Calculated properties

1. CsCaSbI6 [P312, no. 149]: r2SCAN+rVV10 ΔEf -1.15 eV/atom
2. Ga5C3N [P6_3mc, no. 186]: r2SCANh calculated direct gap Eg,dir 1.237 eV
3. Pd2Ag3 intermetallic [C2/m, no. 12]: HSE06 calculated band gap 0.00 eV
4. BaZn(CN2)2 [Pbca, no. 61]: r2SCAN Bader partial charge averaged over Ba sites 1.63 e, Bader partial charge averaged over Zn sites 1.23 e, Bader partial charge averaged over C sites 1.74 e, Bader partial charge averaged over N sites -1.59 e
5. scandium orthoniobate [C2/m, no. 12]: PBEsol (remark: without LO-TO splitting) highest optical phonon frequency at Γ 850 cm^-1
6. Bi2SiO5 [Cmc21], F on O's site, site 8b at 0.25 0.49 0.22: r2SCAN with HSE06 band edges unpaired-spin count for q = +1 0.00, unpaired-spin count for q = 0 1, unpaired-spin count for q = -1 0.00
7. NaI(100) (Fm-3m) covered by Au(100) (Fm-3m): r2SCAN+rVV10 (remark: this method failed a lab check: work of separation) work of separation W_sep 0.526 J/m²
8. ZrTiMoO6 (zirconium titanium molybdenum oxide) [Pc, no. 7]: r2SCAN+U DOS effective mass md* of the conduction band 0.89 m0, effective density of states at the conduction band edge at 300 K 2.1e+19 cm⁻³, energy separation to the next conduction band of the same spin 0.41 eV, energy offset to the CBM of the other spin channel 0.72 eV, effective mass of holes 2.4 m0, hole density-of-states effective mass 1.7 m0
9. wurtz-stannite Ag2CdSiS4, substitutional Zn on the Cd site, 1 out of 4: r2SCAN+rVV10 ΔE_sub -0.20 eV
10. Ca2HfSe4 (calcium hafnium selenide) [Pbam, no. 55]: r2SCAN+rVV10 modulus of rigidity (G) 28.2 GPa, modulus of elasticity 72.4 GPa, Poisson's ratio ν 0.28, density 5.35 g/cm³, bulk modulus 55.2 GPa, universal elastic anisotropy index 0.50
11. beta-gallium monosulfide [P6_3/mmc, no. 194]: r2SCANh mean atomic volume 22.5 Å^3/atom; vs measured: volume 21.57 Å³/atom (diffraction)
12. Ta2Pt9In intermetallic [P4/mmm, no. 123]: r2SCAN number of 5d electrons per tantalum atom in filled states 3.7, mean energy of the filled tantalum 5d states measured from the Fermi level -4.74 eV, number of 5d electrons per platinum atom in filled states 8.9, mean energy of the filled platinum 5d states measured from the Fermi level -4.41 eV, number of 5s electrons per indium atom in filled states 1.2, mean energy of the filled indium 5s states measured from the Fermi level -7.10 eV
13. Cu4InGaAl2S8 [Amm2, no. 38]: LDA (remark: doubtful: it includes the strain energy of another functional's geometry) ΔEf -0.76 eV/atom
14. V3Ga2C [P4132], Al substituting for Ga, 1 in 8: PBEsol calculated electronic gap between occupied and empty levels 0.000 eV
15. C7H9AgF4O4S2 [P-1, no. 2]: r2SCAN+rVV10 mean atomic volume 10.6 Å^3/atom
16. TaCo2B (tantalum cobalt boride) [P2_1/c, no. 14], (011) surface plane, outermost layer Co, subsurface B: r2SCAN γ_surf 3.00 J/m²
17. SrAgSn3 intermetallic [I4mm, no. 107]: r2SCAN number of 4d electrons per silver atom in filled states 9.8, mean energy of the filled silver 4d states measured from the Fermi level -5.60 eV, number of 5s electrons per tin atom in filled states 1.6, mean energy of the filled tin 5s states measured from the Fermi level -7.34 eV, number of 5p electrons per tin atom in filled states 2.9, mean energy of the filled tin 5p states measured from the Fermi level -3.07 eV
18. ZnScInF6 (zinc scandium indium fluoride) [P312, no. 149]: r2SCAN constant-volume specific heat capacity at 298 K 0.579 J g⁻¹ K⁻¹
19. MgCr2O2(PO4)2 [P-1, no. 2]: HSE06 largest sphere-integrated Cr moment magnitude 1.83 Bohr magnetons, largest sphere-integrated O moment magnitude 0.16 Bohr magnetons
20. La3Rh4Sn2 intermetallic [C2/m, no. 12]: r2SCAN Re εr at 633 nm wavelength 3.4, imaginary part of the dielectric function at 633 nm 17
21. ZrTa2Fe3 intermetallic [P4/mmm, no. 123], collinear AFM, moments changing sign from one (110) plane to the next: r2SCAN mean atomic volume 14.9 Å^3/atom
22. PbHg2F8 [I-42m]: r2SCAN shifted to the HSE06 gap refractive index perpendicular to the c axis at 589 nm 1.87, nc(589 nm) 1.88
23. La2CoSi3 (lanthanum cobalt silicide) [Fmmm, no. 69]: r2SCAN mean atomic volume 21.3 Å^3/atom
24. CsNaSnF6 (cesium sodium tin fluoride) [Pbcn, no. 60]: r2SCAN mean atomic volume 17.2 Å^3/atom; vs measured: volume 17.40 Å³/atom (diffraction)
25. Sr6Au5P (strontium gold phosphide) [Immm, no. 71]: r2SCAN Re εr at 633 nm wavelength -3.0, imaginary part of the dielectric function at 633 nm 10
26. ordered Sr0.5Ba0.5F2 [R-3m, no. 166]: r2SCAN (remark: without LO-TO splitting) highest optical phonon frequency at Γ 308 cm^-1
27. chalcopyrite CdSnAs2 [I-42d]: r2SCAN mean atomic volume 28.4 Å^3/atom
28. Ca3Ag2Au intermetallic [Cmmm, no. 65]: r2SCAN (remark: metallic, and in good metals electrons carry most of the heat) ratio of bulk to shear moduli (K/G) 2.67, vl 3.32 km s⁻¹, transverse acoustic velocity 1.66 km s⁻¹, mean acoustic wave velocity 1.86 km s⁻¹, Debye temperature θD 191 K, minimum lattice thermal conductivity 0.44 W m⁻¹ K⁻¹
29. MgHf4S8 [C2/m]: r2SCAN nearest-neighbour Hf–S distance 2.50 Å, nearest-neighbour Mg–S distance 2.60 Å
30. C14H16Cl2N2O6 [P-1], at 0.5 GPa: HSE06+D3 calculated band gap 2.51 eV
31. ReTc2N (rhenium technetium nitride) [P-6m2, no. 187]: r2SCAN reflectance at a wavelength of 450 nm 57 %, reflectance at a wavelength of 550 nm 56 %, reflectance at a wavelength of 633 nm 55 %, reflectance at a wavelength of 650 nm 54 %
32. Ru5Al4Sn intermetallic [P4/mmm, no. 123]: r2SCAN mean atomic volume 13.9 Å^3/atom